Simulation summary

When cubic lead manganite (Pm-3m, no. 221) is calculated with r2SCAN+U, the occupation n_6s per Pb atom is 1.8, the centre of gravity of the occupied Pb 6s states with respect to the Fermi energy is -5.59 eV, the occupation n_6p per Pb atom is 0.9, the centre of gravity of the occupied Pb 6p states with respect to the Fermi energy is -3.54 eV, the occupation n_3d per Mn atom is 4.8 and the centre of gravity of the occupied Mn 3d states with respect to the Fermi energy is -4.37 eV. When rhombohedral CmAt<sub>3</sub> (R-3, no. 148) is calculated with r2SCAN+rVV10, the formation energy relative to the convex hull is 6 meV atom⁻¹, the volumetric mass density is 7.82 g/cc, the M<sub>tot</sub> is 0.00 μB per formula unit and the formation energy E<sub>f</sub> calculated with spin–orbit coupling (SOC) is -1.097 eV per atom. We ran r2SCAN with HSE06 band edges on aluminum incorporated on the magnesium sublattice (Al<sub>Mg</sub>) in tetragonal AgF<sub>6</sub>InMg (P4<sub>2</sub>nm, no. 102) (at the chemical potential limit most favorable to the defect) (remark: further charges may be stable) and found that its defect formation energy at the valence band maximum (q = +1) is -0.33 eV and its defect formation energy at the valence band maximum (q = -1) is 5.99 eV. We ran DFT (r2SCAN) on tetragonal Al<sub>12</sub>Ga<sub>3</sub>Zn (P4/mmm, no. 123) and found that its volume per atom is 16.0 Å3/atom. We ran r2SCAN shifted to the HSE06 gap on LiTlPtO4 (Imma) and found that its theoretical excess of the optical onset over the energy gap is 0.79 eV, its absorption threshold for vertical transitions at α = 10 μm⁻¹ is 3.66 eV, its direct optical absorption coefficient α at λ = 589 nm is 0.00 per μm and its photovoltaic efficiency limit of a 0.5 μm film from direct optical transitions is 2.2 %. When rhombohedral B<sub>2</sub>BaGa<sub>2</sub>O<sub>7</sub> (R32, no. 155) is calculated with r2SCAN+D4, the volume per atom is 15.6 Å3/atom. Measurements on B2BaGa2O7 (Cmcm) find a volume of 12.36 Å³/atom (diffraction). When hexagonal N<sub>2</sub>SeZr<sub>2</sub> (P6<sub>3</sub>/mmc, no. 194) (P = 4 GPa) is calculated with hybrid DFT (HSE06) (remark: without LO-TO splitting), the highest Γ-point phonon frequency is 675 cm⁻¹. We ran hybrid DFT (HSE06) on chromium incorporated on the yttrium sublattice (Cr<sub>Y</sub>) in gamma-yttrium disilicate and found that its donor level (+/0) above E<sub>v</sub> is 0.87 eV, its donor level (+/0) below E<sub>c</sub> is 5.86 eV, its acceptor level (0/-) above E<sub>v</sub> is 4.11 eV and its acceptor level (0/-) below E<sub>c</sub> is 2.62 eV.